When La2NiO4 in P42/ncm is calculated with r²SCAN+U, the largest site-resolved magnetic moment is 1.61 μB, the magnetisation μ0M is 0.00 T and the FM stabilisation energy against the most favourable competing order is -119 meV per magnetic atom. When it is measured, the ordered moment is 1.7 μB (for Ni, roughly).
When MgRuO4 in P2_1/c is calculated with r²SCAN, the largest site-resolved magnetic moment is 0.86 μB, the magnetisation μ0M is 0.00 T, the magnitude of the spin polarisation P at the Fermi energy is 0.00 % and the FM stabilisation energy against the most favourable competing order is -39.7 meV per magnetic atom.
When Ni2TaO4 in P2/m is calculated with r²SCAN+U, the largest site-resolved magnetic moment is 1.68 μB, the magnetisation μ0M is 0.00 T and the FM stabilisation energy against the most favourable competing order is -4 meV per magnetic atom.
When Cu3FeRh4O9 in P-6m2 is calculated with r²SCAN+U+rVV10 (remark: the magnetic order is undecided), the largest site-resolved magnetic moment is 3.69 μB and the magnetisation μ0M is 0.10 T.
We ran r²SCAN+U on CuHgMn2O6 in C2/m and found that its largest site-resolved magnetic moment is 2.60 μB, its magnetisation μ0M is 0.00 T and its FM stabilisation energy against the most favourable competing order is -47 meV per magnetic atom.
When SrGd2Se4 in I-42d is calculated with r²SCAN, the largest site-resolved magnetic moment is 7.00 μB, the magnetisation μ0M is 0.00 T and the FM stabilisation energy against the most favourable competing order is -3 meV per magnetic atom.
We ran r²SCAN+rVV10 on Cr3C2 in Cmcm and found that its largest site-resolved magnetic moment is 1.12 μB, its magnetisation μ0M is 0.00 T, its magnitude of the spin polarisation P at the Fermi energy is 0.00 % and its FM stabilisation energy against the most favourable competing order is -54 meV per magnetic atom.
We ran r²SCAN on Mn2CoPo3 in Cmc21 and found that its largest site-resolved magnetic moment is 4.39 μB, its magnetisation μ0M is 0.00 T and its magnitude of the spin polarisation P at the Fermi energy is 0.00 %.
When Sr2Mo2O5 in C2/c is calculated with r²SCAN, the largest site-resolved magnetic moment is 0.66 μB, the magnetisation μ0M is 0.00 T and the FM stabilisation energy against the most favourable competing order is -14 meV per magnetic atom.
We ran r²SCAN+rVV10 on InCr2BS6 in P21/m and found that its largest site-resolved magnetic moment is 2.77 μB, its magnetisation μ0M is 0.37 T and its FM stabilisation energy against the most favourable competing order is 2 meV per magnetic atom.
We ran r²SCAN on FeGeO3(OH) in Cc and found that its largest site-resolved magnetic moment is 3.77 μB, its magnetisation μ0M is 0.00 T and its FM stabilisation energy against the most favourable competing order is -134 meV per magnetic atom.
When TcSi23O47F in P1 is calculated with r²SCAN (remark: the magnetic order is undecided), the largest site-resolved magnetic moment is 2.09 μB, the magnetisation μ0M is 0.05 T and the FM stabilisation energy against the most favourable competing order is 0.0 meV per magnetic atom.